DFT results

At the r2SCAN level, NbCuSi in P4/nmm shows a magnetic moment per atom of 0.00 μB/atom.
At the r2SCAN+rVV10 level, C5H6CoO4 in P2/c shows a magnetic moment per atom of 0.00 μB/atom.
At the r2SCAN+rVV10 level, Ru2S3Se in R-3 shows a magnetic moment per atom of 0.00 μB/atom.
At the HSE06 level, Cu2S2SiTe2Zn in Fmm2 shows a magnetic moment per atom of 0.00 μB/atom.
At the r2SCAN+U level, As4Ba3Ni6O24V2 in P1 shows a magnetic moment per atom of 0.00 μB/atom.
At the r2SCAN level, Ge2MnSc in Pbam shows a magnetic moment per atom of 0.00 μB/atom.
At the r2SCAN level, NPtTi2V in P4/mmm shows a magnetic moment per atom of 0.00 μB/atom.
According to r2SCAN, Cs2O6PuSr2 in C2/m has a magnetic moment per atom of 0.18 μB/atom.
At the r2SCAN+rVV10 level, AsSb2Se in Cm shows a magnetic moment per atom of 0.00 μB/atom.
At the r2SCAN+U level, delafossite CuFeO2 shows a magnetic moment per atom of 0.00 μB/atom. In the lab, CuFeO2 (R-3m) shows a saturation moment per atom of 1.25 μB (delafossite, rhombohedral, powder, in a saturating field, 8 K, pulsed-field magnetization).
According to rev-vdW-DF2, cubic perovskite F3KMn (remark: in its own antiferromagnetic order) has a magnetic moment per atom of 0.00 μB/atom.
According to r2SCAN+U, Ba3O9Sn2V in C2/m has a magnetic moment per atom of 0.00 μB/atom.